Calculated properties

Calculations on AgMgO7P2 (space group C2, no. 5) with r2SCAN and HSE06 yield an ε_inf of 3.67, an ε_ionic of 5.91, an optical index n of 1.92, a double refraction of 0.379, a below-bandgap Fresnel reflectance of 0.099 and a clamped-ion polarisability of 14.1 Å³ per formula unit.

Calculations on CoCu2GdO7Ra2 (space group Pmmm, no. 47) with r2SCAN+U shifted to the HSE06 gap yield a computed absorption threshold measured from the band-gap energy of 0.59 eV, an energy at which direct absorption first reaches 10 per micrometre of 2.43 eV, an α_direct at λ = 589 nm of 0.11 per μm and an ideal solar cell efficiency η (thickness L = 0.5 μm, direct absorption) of 13.1 %.

With optB88-vdW, we obtain for a neutral Si vacancy (site 1 of 3) in La2Ir3PdSi4 (space group P-4m2) (30-atom cell) a density of electronic states g(E) within roughly 0.4 eV on either side of the Fermi level of 0.664 states/eV per atom.

With r²SCAN, we obtain for Y3Ni2RhIn3 intermetallic (space group P-62m, no. 189) a C_abs/V of a small sphere in water (400–700 nm) of 17 μm²/μm³ and a C_abs/V of a small sphere in water (700–1350 nm) of 7.2 μm²/μm³.

Calculations on a (001) slab of Pa3Pt intermetallic (space group Pnma, no. 62) with r²SCAN yield a workfunction of 3.47 eV.

With r²SCAN, we obtain for rocksalt NSc (space group Fm-3m, no. 225) a shear modulus of 169 GPa, a Young modulus of 401 GPa, a Poisson's ratio ν of 0.19, a crystal density of 4.30 g cm⁻³, a bulk modulus of elasticity of 213 GPa and an elastic anisotropy (universal index) of 0.03. In the lab, it shows a density of 4.21 g/cm³ (cubic, theoretical density) and a bulk modulus of 221 GPa (powder, synchrotron XRD in a diamond anvil cell to 53.9 GPa).

With r2SCAN+rVV10, we obtain for triclinic IrTe2 (space group P-1, no. 2) a ΔH_f of -0.31 eV per atom.

Calculations on CdPSbSn (space group Cc, no. 9) with r2SCAN + SOC (remark: The undoped crystal's own electrons and holes change the coefficient by 10 μV/K or more up to 10¹⁸ per cm³ at 600 K and up to 10¹⁹ at 900 K, and the second set's often at heavier doping and lower temperature too. Those values, of which some even have their sign reversed, hang on the gap, and on giving electrons and holes the same relaxation time. r2SCAN usually makes a gap too narrow. HSE06 gives these bands a gap of 0.56 eV) yield a thermoelectric power of the undoped crystal along its lowest-resistivity direction at 300 K of -218 uV/K, a thermoelectric power of the undoped crystal along its lowest-resistivity direction at 600 K of -139 uV/K, a thermoelectric power of the undoped crystal along its lowest-resistivity direction at 900 K of -99 uV/K, a zero-doping Seebeck coefficient at 300 K in the second most conductive principal direction of -349 uV/K, a zero-doping Seebeck coefficient at 600 K in the second most conductive principal direction of -179 uV/K and a zero-doping Seebeck coefficient at 900 K in the second most conductive principal direction of -132 uV/K.